* cubic CdSe(110) covered by TaB2(10-11): r2SCAN+rVV10 minimum interfacial distance 2.11 Å, interface dipole (ID) 0.0493 eV
* Rb3AsF6 (space group R3, #146): r2SCAN m* of holes parallel to the (001) plane 14 m_e, effective hole mass along the crystallographic c axis 21 m_e
* 1T-PtTe2, -1% [11-20] uniaxial strain: PBEsol (remark: doubtful: it relaxed to a cell whose proportions differ from the given one's by over 8%) atomic volume 24.2 Å^3/atom; vs experiment: unstrained PtTe2 (P-3m1): volume = 24.43 Å³/atom (diffraction)
* FeOF (space group Pmn21, #31): r2SCAN+U and HSE06 maximum longitudinal piezoelectric stress coefficient 0.86 C/m², longitudinal d_max 5.4 pC/N, highest piezoelectric d constant for shear deformation 10.7 pC/N, abs(dh) 2.7 pC/N, highest longitudinal piezoelectric coefficient g 42.3 mV m/N, maximum thickness-mode electromechanical coupling coefficient k_t² 2.5 %
* Rb2PbNp2Se6 (space group C2/m, #12): r2SCAN+rVV10 atomic volume 33.9 Å^3/atom
* BaTe3(001) on top of La2TiO5(010): r2SCAN+rVV10 with HSE06 band edges Ev(film) - Ev(substrate) 0.45 eV, Ec(film) - Ec(substrate) -3.26 eV
* FeNi2S4 (space group C2/m, #12): LDA net spin moment 0.02 μB per atom
* TmWO3(PO4) (space group P21, #4): r2SCAN+rVV10 atomic volume 12.6 Å^3/atom
* ScZrRh6 (space group P63/mmc, #194): r2SCAN Sc 3d projected DOS at the Fermi level (states/eV per Sc atom) 0.63, Zr 4d projected DOS at the Fermi level (states/eV per Zr atom) 1.06, Rh 4d projected DOS at the Fermi level (states/eV per Rh atom) 0.79
* Y3SbO7 (space group P-1, #2), T = 600 K: r2SCAN median MFP of heat-carrying phonons 24 nm, median group velocity of heat-carrying phonons 3.7 km/s, median relaxation time of heat-carrying phonons 5.4 ps
* WSe2(0001) on top of Te(10-10): r2SCAN+rVV10 with HSE06 band edges Ev(film) - Ev(substrate) -0.563 eV, Ec(film) - Ec(substrate) 0.440 eV
* NaZnP (space group P4/nmm, #129), conduction electrons: r2SCAN+SOC peak thermoelectric power factor per relaxation time at 300 K 6.1 ×10¹⁰ W/(m K² s), peak thermoelectric power factor per relaxation time at 600 K 15 ×10¹⁰ W/(m K² s), peak thermoelectric power factor per relaxation time at 900 K 46 ×10¹⁰ W/(m K² s)
* CuMg(SeO3)2 (space group C2/m): r2SCAN DOS effective mass md* of the conduction band 13 m_e, CB effective density of states at 300 K 1.1e+21 cm^-3, E(next same-spin CB) − E(lowest CB) 2.37 eV, mh* 19 m_e, DOS effective mass m*_DOS (holes) 15 m_e, hole effective density of states (Nv) at 300 K 1.5e+21 cm^-3
* ML BiOCl in contact with Cu(111): r2SCAN+rVV10 unrelaxed work of adhesion 0.414 J m⁻², interlayer distance 2.667 Å, contact work function 4.879 eV, vacuum level with the sheet relative to that without it -0.491 eV
* Zn4Se3S (space group R3m): r2SCAN thermal pressure coefficient along the a axis at 300 K 1.6 MPa/K, thermal pressure coefficient along the b axis at 300 K 1.6 MPa/K, ∂Pc/∂T at constant strain at 300 K 1.6 MPa/K
* TaFe2Ni9 (space group P4/mmm, #123), neutral Ni-site vacancy (V_{Ni}) (site 2 of 4), 48-atom host supercell, chemical potentials taken from the elemental phases: PBEsol formation enthalpy 1.88 eV